Computed values

r2SCAN+rVV10, harmonic run on orthorhombic lead(II) oxide (PbO) [Pmn2_1] finished: ratio of the frequencies just above and just below the lowest phonon gap in r2SCAN (1 for a gapless spectrum) = 1, zero-point energy (r2SCAN) = 38.0 meV atom⁻¹, phonon entropy at 298 K calculated with r2SCAN = 69.6 J/(mol K) [measured: PbO (red, P4/nmm): standard entropy 15.9 cal/(mol K) (298 K)]
PBEsol run on rhombohedral sodium bismuth sulfide (NaBiS2) [R-3m] finished: 298.15 K entropy = 146.32 J/(mol K)
PBEsol run on rhombohedral MgCaO2 [R-3m] finished: lowest optical phonon frequency at Γ (imaginary shown as negative) = 209.0 cm⁻¹, average linear thermal expansion coefficient at 300 K = 12.08 ppm/K, α⊥c(300 K) = 12.39 ppm/K, c-axis coefficient of thermal expansion (CTE) at 300 K = 11.46 ppm/K, Grüneisen parameter at 300 K = 1.641, molar heat capacity at constant pressure and 300 K = 81.96 J/(mol K)
a learned potential, harmonic, on a structure that the potential relaxed and DFT didn't run on Cs3Ag4C16Cl7 [Pm] finished: MLIP ratio of the top to the bottom of the first phonon gap (1 if gapless) = 1, EZP (ML potential) = 101.3 meV atom⁻¹, vibrational contribution to the entropy at T = 298 K (ML potential) = 735 J/(mol K)
PBEsol, harmonic, at constant volume run on cubic ErMg3 [Fm-3m] finished: isochoric heat capacity at T = 298 K from harmonic lattice dynamics (DFT-PBEsol) = 94.0 J/(mol K)
PBEsol run on zircon-type lutetium phosphate (LuPO4) [I4_1/amd], at 12 gigapascals finished: lowest optical phonon frequency at Γ (imaginary shown as negative) = 44.04 cm⁻¹, average linear thermal expansion coefficient at 300 K = 2.046 ppm/K, Grüneisen parameter at 300 K = 0.526, molar heat capacity at constant pressure and 300 K = 98.22 J/(mol K), 298.15 K entropy = 94.92 J/(mol K) [measured: LuPO4 (I41/amd) at ambient pressure: heat capacity 99.72 J/(mol K) (298.15 K, fit to adiabatic and drop calorimetry), standard entropy 99.72 J/(mol K) (298.15 K, adiabatic calorimetry); LuPO4 (zircon, I41/amd) at ambient pressure: linear thermal expansion coefficient 6.44 10⁻⁶/K (298 to 1273 K, average over axes, high-temperature XRD)]
PBEsol, harmonic run on rhombohedral Rb2KTlCl4 [R3m] finished: ratio of upper to lower edge frequency of the lowest phonon band gap (PBEsol, 1 if no gap) = 1, ZPE (PBEsol) = 16.7 meV atom⁻¹, vibrational entropy at 298 K (PBEsol) = 390.4 J/(mol K), isochoric heat capacity at T = 298 K from harmonic lattice dynamics (DFT-PBEsol) = 196.0 J/(mol K)
r2SCAN, harmonic, at constant volume run on Cs2ZrF6 [P-3m1] finished: molar heat capacity at constant volume at 298 K (harmonic, r²SCAN) = 199.8 J/(mol K)
PET-MAD, harmonic, at constant volume, on a structure that the potential relaxed and DFT didn't run on Sr2Hg [P4/mmm] finished: harmonic phonon heat capacity at 298 K calculated with a machine-learned potential = 74.1 J/(mol K)
r2SCAN, harmonic, at constant volume run on Cu2HgSnTe4 [I-42m], element: Cu finished: molar heat capacity at constant volume at 298 K (harmonic, r²SCAN) = 194.4 J/(mol K)
r2SCAN+U, harmonic run on monoclinic Al2VO4(PO4) [C2] finished: r2SCAN+U top-to-bottom frequency ratio of the first phonon gap (1 if gapless) = 1.09, zero-point energy (r2SCAN+U) = 93.1 meV atom⁻¹, vibrational entropy at 298 K (r2SCAN+U) = 210 J/(mol K)
PBEsol, quasi-harmonic to first order, at constant pressure run on CsCl-type NdZn finished: Cp at 300 K (PBEsol) = 51.2 J/(mol K)
PET-OMAD-S (machine-learned potential) run on defect chalcopyrite cadmium indium selenide (CdIn2Se4) finished: lowest optical phonon frequency at Γ (imaginary shown as negative) = 57.36 cm⁻¹, average linear thermal expansion coefficient at 300 K = 10.34 ppm/K, Grüneisen parameter at 300 K = 0.626, molar heat capacity at constant pressure and 300 K = 168.91 J/(mol K), 298.15 K entropy = 292.60 J/(mol K)
a learned potential, quasi-harmonic to first order, at constant pressure, on a structure that the potential relaxed and DFT didn't run on cubic Ni3Zn3Si4 [Im-3m] finished: heat capacity at constant pressure at 300 K by a learned potential = 229 J/(mol K)
PBEsol, harmonic, at constant volume run on orthorhombic copper silver selenide (AgCuSe) [P2_12_12_1] finished: isochoric heat capacity at T = 298 K from harmonic lattice dynamics (DFT-PBEsol) = 72.3 J/(mol K)
PET-OMAD-S (machine-learned potential) run on β-strontium disilicide (SrSi2) [I4_1/amd] finished: 298.15 K entropy = 90.96 J/(mol K)
a learned potential, harmonic, at constant volume, on a structure that the potential relaxed and DFT didn't run on TaH [Cccm], element: H finished: harmonic phonon heat capacity at 298 K calculated with a machine-learned potential = 25.6 J/(mol K)
PET-OMAD-S (machine-learned potential) run on B2 AlIr finished: average linear thermal expansion coefficient at 300 K = 8.390 ppm/K, Grüneisen parameter at 300 K = 2.061, molar heat capacity at constant pressure and 300 K = 45.30 J/(mol K), 298.15 K entropy = 54.88 J/(mol K)
a learned potential, quasi-harmonic to first order, at constant pressure, on a structure that the potential relaxed and DFT didn't run on rhombohedral Dy2Pd3PbBi [R3m] finished: heat capacity at constant pressure at 300 K by a learned potential = 175.7 J/(mol K)
a learned potential, harmonic, at constant volume, on a structure that the potential relaxed and DFT didn't run on orthorhombic CsRb2Au3 [Cmcm], element: Cs finished: harmonic phonon heat capacity at 298 K calculated with a machine-learned potential = 148.8 J/(mol K)
PBEsol run on 3R-copper indium oxide (CuInO2), at 1.5 gigapascals finished: 298.15 K entropy = 96.36 J/(mol K)
PBEsol run on Co2RhAl3 [P-3m1] finished: average linear thermal expansion coefficient at 300 K = 9.057 ppm/K, Grüneisen parameter at 300 K = 1.769, molar heat capacity at constant pressure and 300 K = 133.80 J/(mol K), 298.15 K entropy = 137.64 J/(mol K)
PBEsol run on trigonal ordered Cd0.5Zn0.5Se [P3m1] finished: lowest optical phonon frequency at Γ (imaginary shown as negative) = 38.91 cm⁻¹, average linear thermal expansion coefficient at 300 K = 5.424 ppm/K, α⊥c(300 K) = 6.332 ppm/K, c-axis coefficient of thermal expansion (CTE) at 300 K = 3.608 ppm/K, Grüneisen parameter at 300 K = 0.584, molar heat capacity at constant pressure and 300 K = 47.92 J/(mol K)
a learned potential, harmonic, on a structure that the potential relaxed and DFT didn't run on tetragonal K2MnSe4 [I-42d] finished: MLIP ratio of the top to the bottom of the first phonon gap (1 if gapless) = 1.16, EZP (ML potential) = 23.0 meV atom⁻¹, vibrational contribution to the entropy at T = 298 K (ML potential) = 305.9 J/(mol K)
PBEsol run on zinc blende boron arsenide (BAs) finished: average linear thermal expansion coefficient at 300 K = 3.927 ppm/K, Grüneisen parameter at 300 K = 0.796, molar heat capacity at constant pressure and 300 K = 34.38 J/(mol K), 298.15 K entropy = 31.68 J/(mol K) [measured: linear thermal expansion coefficient 4.2 10⁻⁶/K (zinc blende, 300 to 773 K, powder XRD), Grüneisen parameter 0.84 (300 K, from measured expansion), heat capacity 34.98 J/(mol K) (300 K, handbook value), standard entropy 31.5 J/(mol K) (298 K)]
a learned potential, harmonic, at constant volume, on a structure that the potential relaxed and DFT didn't run on tetragonal BaMg2P2 [I4/mmm], element: Ba finished: harmonic phonon heat capacity at 298 K calculated with a machine-learned potential = 112.5 J/(mol K)
harmonic phonons (r2SCAN+U, with PBEsol+U's Born charges) run on ZrVF6 [Fm-3m] finished: zero-point energy (r2SCAN+U) = 50.9 meV atom⁻¹, vibrational entropy at 298 K (r2SCAN+U) = 208.8 J/(mol K), vibrational heat capacity Cv at 298 K from r2SCAN+U harmonic phonons = 167.2 J/(mol K)
PET-MAD, anharmonic (SCPH), at 300 K, on a structure that the potential relaxed and DFT didn't run on orthorhombic PbSnS3 [Pnma], temperature: 300 finished: MLIP-based SCPH volume V at T = 300 K = 24.66 Å³/atom, SCPH vibrational entropy S_vib at 300 K (MLIP) = 177.0 J/(mol K)
PET-OMAD-S (machine-learned potential) run on tetragonal RuIr [P4/mmm] finished: 298.15 K entropy = 63.26 J/(mol K)
PBEsol, quasi-harmonic to first order, at constant pressure, with the electrons' part, if any run on cubic HfAuAl [F-43m] finished: Cp at 300 K (PBEsol) = 70.8 J/(mol K)
PBEsol run on cubic ordered Al0.25Ga0.75P [P-43m] finished: average linear thermal expansion coefficient at 300 K = 4.413 ppm/K, Grüneisen parameter at 300 K = 0.641, molar heat capacity at constant pressure and 300 K = 43.14 J/(mol K), 298.15 K entropy = 50.00 J/(mol K)
PBEsol run on khatyrkite (Al2Cu) finished: 298.15 K entropy = 84.42 J/(mol K)